compound; space group; case; theory; remark; result; measured
LaIBr2; P21/m; -; DD-RSH-CAM with spin-orbit coupling; -; calculated bandgap 4.36 eV; -
Bi2Cd2O4BrCl; Pm; -; r2SCAN+D3(BJ)-ATM; -; CBM effective mass 0.58 m_0; -
LiInHPO3; C2; -; r2SCAN+rVV10; -; total magnetic moment per atom 0.00 μB per atom; -
barium nickel sulfide (BaNiS2); Cmcm; -; r2SCAN+rVV10; -; "density 4.59 g/cm3; E_compound − E_competing phases 34 meV atom⁻¹; crystal binding energy relative to isolated atoms 4.77 eV/atom"; BaNiS2 (tetragonal, P4/nmm): density = 4.94 g/cm³ (single crystal, directly measured density)
beta-Li3PO4; Pmn21; -; HSE06 hybrid DFT; -; calculated E_g^dir 8.13 eV; Li3PO4 (Pnma): optical gap = 8.16 eV (single crystal, 293 K, optical absorption edge at K = 100 cm-1)
Li2Co3 intermetallic; P4/nmm; -; r2SCAN meta-GGA; -; "K 45 GPa; modulus of rigidity (G) 29 GPa; elastic modulus 72 GPa"; -
PrSeS; P2_1/c; -; DFT (PBEsol); -; non-f band gap (PBEsol, valence from the Hubbard-I limit) 0.6 eV; -
SnCuO2; P4mm; sheet, 1 layer; DFT-LDA; doubtful; cleaving energy 0.44 J/m²; -
MgBiO2Cl; P4mm; -; HSE06 hybrid DFT; -; calculated E_g^dir 4.56 eV; -
LiSbTe2; P-3m1; -; DFT (PBEsol); -; cell volume per atom 27.4 A^3/atom; -
SnCs2ICl3; Aem2; -; r2SCAN+rVV10; -; total magnetic moment per atom 0.00 μB per atom; -
lanthanum ytterbium indium hydride (LaYbInH2); I4mm; -; r2SCAN meta-GGA; -; "density 7.24 g/cm3; E_compound − E_competing phases 1 meV atom⁻¹; crystal binding energy relative to isolated atoms 3.30 eV/atom; DOS(E_F) 0.67 per eV per atom"; -
indium gallium selenide (InGaSe2); R3m; 2D slab, number of layers: 2; PBE+D3(BJ); -; cleaving energy 0.32 J/m²; -
NiCu2; Immm; -; DFT (PBEsol); -; "lattice constant a 2.491 Å; cell parameter along the b axis 3.529 Å; lattice parameter c 7.481 Å; density 9.385 g/cm3; average nearest-neighbor distance 2.481 Å"; -
zirconium titanium boride (ZrTi2B6); R-3m; -; DFT (PBE); -; ΔH_mix relative to TiB2 (P6/mmm) and ZrB2 (P6/mmm) 40.98 meV atom⁻¹; -
ScSeBr; Pmmn; -; DFT (PBE); -; "density 3.57 g/cm3; E_compound − E_competing phases -3 meV atom⁻¹; crystal binding energy relative to isolated atoms 4.44 eV/atom"; -